Crystal & Symmetry & Method & Bulk modulus [GPa] & experiment \\
\hline
BaFeP₂O₇ & P2₁/c & r2SCAN+U & 65 & - \\
Hg₄TeSe₃ & P4̄3m & DFT-PBEsol & 49 & - \\
MgCd₂Hg₂S₅ & R3m & PET-OMat-S (machine-learned potential) & 52 & - \\
Ba₂ZnSn & P2₁/m & DFT (r2SCAN) & 24 & - \\
ZrFeGa₅ & P4/mmm & DFT (r2SCAN) & 106 & - \\
Sc₄BiTe₄ & C2/m & PET-MAD-S 1.6 (machine-learned potential) & 43 & - \\
In₃AlSb₂As₂ & P3m1 & DFT-PBEsol & 51 & - \\
Ti₆CuZn₅ & Cmmm & DFT (r2SCAN) & 120 & - \\
Be₅Zr & P6/mmm & DFT (r2SCAN) & 129 & - \\
CuC₂NH₂Br & P1̄ & r2SCAN+D4 & 18 & - \\
C₆H₅NO₅S & P1̄ & r2SCAN+rVV10 & 22 & - \\
BeZn2STeSe & C2 & PET-MAD-S 1.6 (machine-learned potential) & 64 & - \\
MgIn2IrO6 & R3 & DFT (r2SCAN) & 166 & - \\
Sr(NO₃)₂ (strontium nitrate) & Pa3̄ & DFT-PBEsol & 35 & bulk modulus = 33.66 GPa (293 K, from ultrasonic elastic constants) \\
Mg₄IrNiIn₂ & P6̄m2 & hybrid DFT (HSE06) & 81 & - \\
1T-titanium disulfide & P3̄m1 & DFT (LDA) & 58 & bulk modulus = 45.9 GPa \\